orthorhombic KHgCl (Cmcm) by DFT-r2SCAN -> magnetization M 0.00 μ_B/atom
WSTe (R3m), sheet, 3 layers by PBE+D3(BJ) -> cleavage energy 0.86 J/m²
antifluorite potassium telluride, +1% uniaxial strain along [001] by DFT-PBEsol -> ΔE vs. the undeformed cell 0.128 meV atom⁻¹, σ (uniaxial, tension positive) 0.191 GPa
CrB-type nickel monoboride, +3% biaxial strain in the (001) plane by DFT-PBEsol -> average volume per atom 8.1 Å³ per atom; vs experimental value: unstrained NiB (Cmcm): volume = 8.02 Å³/atom (diffraction)
orthorhombic RbBi2IF6 (Cmmm) by DD-r²SCANH with spin-orbit coupling -> calculated band gap 4.74 eV
cubic strontium fluoride (Fm-3m) by DFT-PBEsol -> K0 73 GPa; vs experimental value: bulk modulus = 74 GPa
trigonal GaAl2AsSb2 (P3m1) by SCAN -> calculated band gap 0.41 eV
NaMo6Se8 (R-3) by DFT-r2SCAN -> magnetization M 0.00 μ_B/atom
trigonal NaGaH3 (P-3) by DFT-r2SCAN -> average volume per atom 14.8 Å³ per atom
cubic NbO (niobium monoxide) (Pm-3m) by SCAN -> average volume per atom 12.7 Å³ per atom; vs experimental value: volume = 12.44 Å³/atom (diffraction)
α-alane, at 15 GPa by DFT-PBEsol -> directional harmonic mean hole mass ⟨1/mh*⟩⁻¹ 0.636 mₑ, isotropic shear modulus μ (Hill approximation) 73.45 GPa, aggregate Young's modulus Y (VRH) 177.2 GPa, elastic constant C11 192.4 GPa, elastic constant C12 39.19 GPa
rhombohedral NaInS2 (R-3m) by DFT-r2SCAN -> crystal density 4.01 g/cc, ΔE vs. competing phases -72 meV atom⁻¹, E_coh 3.45 eV/atom
hexagonal Mo2NP (P-6m2) by DFT (LDA) -> DOS within ~0.2 eV of EF 0.613 states/eV per atom, average band velocity magnitude at EF 4.073 10⁵ m/s
YGaN2 (P3m1) by MACE-MPA-0 (machine-learned potential) -> K0 96 GPa
AlSb (F-43m), -3% biaxial strain in the (110) plane by PBE+D3 -> ΔE vs. the undeformed cell 18.80 meV atom⁻¹, average in-plane stress (tensile positive) -3.422 GPa
orthorhombic Pb2ZrHfO6 (Pmm2), -2% biaxial strain in the (001) plane by DFT-PBEsol (remark: doubtful) -> directional harmonic mean hole mass ⟨1/mh*⟩⁻¹ 0.518 mₑ
tetragonal KSrTa2O6 (P4/mmm) by r²SCAN+rVV10 -> magnetization M 0.00 μ_B/atom
Ti2CO (R-3m) by DFT-PBE -> average volume per atom 10.1 Å³ per atom
monoclinic CaCr2Se4 (P2/m) by r²SCAN, averaged at 300 K -> average effective mass of holes 1.14 mₑ
tetragonal CsSnP (P4/nmm) by DFT-PBEsol -> θD from elastic constants 133.2 K
2H-silver cobalt oxide (P63/mmc) by DFT-PBEsol -> lowest optical phonon frequency at Γ (imaginary shown as negative) 41.88 1/cm, Tr(κL)/3 at room temperature 61.24 W/m-K, κph(300 K) perpendicular to the c axis 77.50 W/m-K, κph ∥ c at room temperature 28.73 W/m-K, orientation-averaged phonon thermal conductivity at room temperature for isotopically pure material 62.14 W/m-K
orthorhombic CsCu2Br3 (Cmcm) by r²SCAN+rVV10 -> magnetization M 0.00 μ_B/atom
rhombohedral TlOsO3 (R-3) by vdW-DF-cx -> average volume per atom 16.3 Å³ per atom
rhombohedral MoB3 (molybdenum triboride) (R-3m) by DFT-r2SCAN -> formation energy from the elements -0.33 eV/atom
Na3IrF6 (R-3) by r²SCAN+rVV10 -> formation energy from the elements -2.46 eV/atom
zinc-blende InP (F-43m) by GLLB-SC -> CBM effective mass 0.08 mₑ; vs experimental value: electron mass = 0.078 m_e (298 K)
cubic Sc3In by revPBE -> DOS within ~0.2 eV of EF 1.884 states/eV per atom, average band velocity magnitude at EF 1.771 10⁵ m/s
tetragonal Nb2Se (P4/nmm) by DFT-r2SCAN -> solar absorption efficiency of a flat surface 45 %, light transmittance τv of a layer of thickness 200 nm under daylight illumination 0.0 %, reflectance R at λ = 633 nm 53 %, plasmonic quality factor −ε1/ε2 at 633 nm 0.00, ΔR between polarizations at 633 nm 6 points
tetragonal TiW2 (I4/mmm) by DFT-PBEsol -> lattice constant a 3.141 angstrom, length of lattice vector c 9.496 angstrom, crystal density 14.73 g/cc, mean NN distance 2.699 angstrom
TaNb2CN2 (P3m1) by DFT-PBEsol -> calculated band gap 0.00 eV
Ni9Sn (Cmmm) by DFT-r2SCAN -> formation energy from the elements -0.02 eV/atom
beta-strontium cyanamide by PET-OMAD-S (machine-learned potential) -> Tr(κL)/3 at room temperature 9.350 W/m-K, κph(300 K) perpendicular to the c axis 9.286 W/m-K, κph ∥ c at room temperature 9.478 W/m-K, orientation-averaged phonon thermal conductivity at room temperature for isotopically pure material 9.388 W/m-K